CrVTeBr3 (Pmc2_1, #26) | r²SCAN+U+rVV10 fit to orders, Monte Carlo | TC (energy-mapping method) 206 K
monoclinic BiMnO3 (C2/c, #15) | r²SCAN+U fit to orders, Monte Carlo | TC (energy-mapping method) 274 K; vs experimental value: Curie temperature 100 K (roughly, by magnetometry, on a single crystal)
VO2 (P2_1/c, #14), transition: Curie | r²SCAN+U fit to orders, Monte Carlo | TC (energy-mapping method) 138 K
CoWF6 (R-3), transition: Curie | r²SCAN+U fit to orders, Monte Carlo | TC (energy-mapping method) 82 K